| Formula | Symmetry | System | experiment | Method | Remark | Result |
|---|---|---|---|---|---|---|
| GaRbTe<sub>2</sub> | I-42d | - | - | HSE06+D3 | - | calculated E<sub>g</sub> (direct) 2.13 eV; calculated band gap including spin-orbit coupling 1.96 eV; density ρ 4.91 g cm⁻³; decomposition energy (negative if stable) 64 meV atom⁻¹ |
| ThAlRbSe<sub>4</sub> | P2<sub>1</sub>/m | - | - | r2SCAN+rVV10 | - | calculated E<sub>g</sub> (direct) 2.35 eV; calculated band gap including spin-orbit coupling 2.08 eV |
| Sn<sub>3</sub>TeS<sub>8</sub> | R-3m | - | - | hybrid DFT (HSE06) | - | calculated E<sub>g</sub> (direct) 1.89 eV; calculated band gap including spin-orbit coupling 0.97 eV; calculated E<sub>g</sub>^dir (with SOC) 1.86 eV |
| ZrRu<sub>2</sub>Si | Fm-3m | - | - | DFT (r2SCAN) | - | calculated E<sub>g</sub> (direct) 0.50 eV |
| ZB InP | - | structure from r2SCAN with the rVV10 vdW correction | band gap = 1.41 eV | an optimally tuned hybrid with spin-orbit coupling | - | calculated E<sub>g</sub> (direct) 1.39 eV |
| ZnBa<sub>2</sub>P<sub>2</sub> | Ibam | - | - | hybrid DFT (HSE06) | - | calculated E<sub>g</sub> (direct) 1.39 eV; calculated band gap including spin-orbit coupling 1.21 eV |
| Cd[B(OH)<sub>4</sub>]<sub>2</sub>·2H<sub>2</sub>O | P2/c | - | - | hybrid DFT (HSE06) | - | calculated E<sub>g</sub> (direct) 6.50 eV; calculated band gap including spin-orbit coupling 6.50 eV |
| C<sub>11</sub>H<sub>10</sub>O<sub>5</sub> | P2<sub>1</sub> | - | - | hybrid DFT (HSE06) | - | calculated E<sub>g</sub> (direct) 4.27 eV; calculated band gap including spin-orbit coupling 4.23 eV |
| NbLi<sub>5</sub>O<sub>4</sub> | Pmmn | - | - | DFT (r2SCAN) | - | calculated E<sub>g</sub> (direct) 0.58 eV |
| cubic TiCaO<sub>3</sub> | Pm-3m | - | TiCaO3 (orthorhombic perovskite, Pnma): smallest direct gap = 3.5 eV (Gamma-Gamma, approximate); TiCaO3 (orthorhombic phase II, Pnma): density = 4.1 g/cm³ (298 K) | r2SCANh | - | calculated E<sub>g</sub> (direct) 3.66 eV; density ρ 3.98 g cm⁻³; decomposition energy (negative if stable) 63 meV atom⁻¹ |
| La5O4(SeO3)2Cl3 | C2/m | - | - | hybrid DFT (HSE06) | - | calculated E<sub>g</sub> (direct) 5.35 eV; calculated band gap including spin-orbit coupling 5.30 eV |
| ScBi<sub>2</sub>AgS<sub>5</sub> | Cmc2<sub>1</sub> | - | - | hybrid DFT (HSE06) | - | calculated E<sub>g</sub> (direct) 1.64 eV; calculated band gap including spin-orbit coupling 1.23 eV; calculated E<sub>g</sub>^dir (with SOC) 1.23 eV |
| C<sub>10</sub>H<sub>6</sub>N<sub>6</sub>O<sub>3</sub> | P-1 | - | - | hybrid DFT (HSE06) | - | calculated E<sub>g</sub> (direct) 3.20 eV; calculated band gap including spin-orbit coupling 3.10 eV |
| GaBiTe | Cm | - | - | hybrid DFT (HSE06) | - | calculated E<sub>g</sub> (direct) 1.56 eV; calculated band gap including spin-orbit coupling 0.74 eV; calculated E<sub>g</sub>^dir (with SOC) 0.76 eV |
| InNbRu<sub>2</sub> | Fm-3m | - | - | hybrid DFT (HSE06) | - | calculated E<sub>g</sub> (direct) 0.61 eV |
| RuAgF<sub>5</sub> | C2/c | - | - | hybrid DFT (HSE06) | - | calculated E<sub>g</sub> (direct) 2.30 eV |
| Ba2SrTi2S6 | I4/mmm | - | - | hybrid DFT (HSE06) | - | calculated E<sub>g</sub> (direct) 1.41 eV; density ρ 3.83 g cm⁻³; decomposition energy (negative if stable) 37 meV atom⁻¹ |
| CrEu<sub>2</sub>O<sub>3</sub> | Immm | - | - | hybrid DFT (HSE06) | - | calculated E<sub>g</sub> (direct) 0.75 eV |
| (NH4)2Nd2(CO3)(C2O4)3·2H2O | P-1 | - | - | hybrid DFT (HSE06) | 4f levels left out | calculated E<sub>g</sub> (direct) 4.92 eV |
| SrO<sub>2</sub> | I4/mmm | - | - | DFT (r2SCAN) | - | calculated E<sub>g</sub> (direct) 3.48 eV |
| TlCuScCl6 | C2 | - | - | hybrid DFT (HSE06) | - | calculated E<sub>g</sub> (direct) 2.39 eV; calculated band gap including spin-orbit coupling 2.31 eV |
| SnCaO<sub>3</sub> | R-3 | - | band gap = 4.4 eV (powder, optical absorption) | GW (G0W0@r2SCAN) | - | calculated E<sub>g</sub> (direct) 5.76 eV; quasiparticle weight at the valence band maximum 0.77; quasiparticle renormalization factor Z at the CBM 0.84; calculated band gap including spin-orbit coupling 5.47 eV; calculated E<sub>g</sub>^dir (with SOC) 5.75 eV |
| Y3Cu3Sb4 | I-43d | - | - | hybrid DFT (HSE06) | - | calculated E<sub>g</sub> (direct) 0.68 eV; calculated band gap including spin-orbit coupling 0.50 eV; calculated E<sub>g</sub>^dir (with SOC) 0.58 eV |
| VInMgO<sub>4</sub> | P4<sub>1</sub>22 | - | - | hybrid DFT (HSE06) | - | calculated E<sub>g</sub> (direct) 2.48 eV |